Computed values

GaTaO4 [C2/m] | HSE06 | calculated bandgap energy: 5.83 eV; vs experiment: GaTaO4 (P2/c): band gap 4.61 eV (powder, diffuse reflectance)
C17H11NO [P-1] | HSE06 | calculated bandgap energy: 2.87 eV
Sc3MoO6 [Ia-3], double counting: following, bands: r2scan, kelvin: 600 | r2SCAN+DMFT at 600 K | magnetic-ion character at the poorer band edge in DMFT, set to 0 if gapless or if a wide band determines the gap: 66 %
EuClF [P4/nmm], temp. 300 K | r2SCAN | median MFP of heat-carrying phonons: 11 nm | κ-weighted median phonon speed: 2.0 km s⁻¹ | median phonon scattering time for heat-carrying modes: 5.8 ps
Ca4Se3S [P2/c] | r2SCAN+rVV10 | E_above_hull: 6 meV/atom | cohesive energy of the solid: 4.87 eV atom⁻¹ | density: 3.56 g/cm^3
Ga2(SeO4)3 [R-3] | r2SCAN | Ga phonon band center: 221 cm-1 | Se phonon band center: 350 cm-1 | O phonon band center: 464 cm-1
Sr4ZnGa [P4/mmm] | r2SCAN+rVV10 | real part of the dielectric function at 633 nm: -8.8 | imaginary permittivity ε″ at 633 nm: 8.8
Cu2HgSnSe3S [Cm] | r2SCAN | DOS at the Fermi level (SOC included): 0.003 per eV per atom
BiPS4 [Ibca], sulfur interstitial (S_{i}) | HSE06 | charge-state transition level (2+/0) referenced to the VBM: 1.27 eV | charge-state transition level (2+/0) under the CBM: 1.02 eV | charge-state transition level (0/2-) referenced to the VBM: 2.21 eV | charge-state transition level (0/2-) under the CBM: 0.08 eV
Sr3YCoO6 [R-3c], (11-20) surface, terminated by 2 Sr, with 2 O beneath, from the bulk band edges | r2SCAN+U | conduction band minimum below the vacuum level: 0.54 eV
Ag2Sc2S3Se [C2] | r2SCAN | m_e*: 0.94 m_0
K2CuVTe4 [Fddd] | r2SCAN+rVV10 | shortest V–Te distance: 2.51 Å | shortest Cu–Te distance: 2.58 Å | shortest K–Te distance: 3.57 Å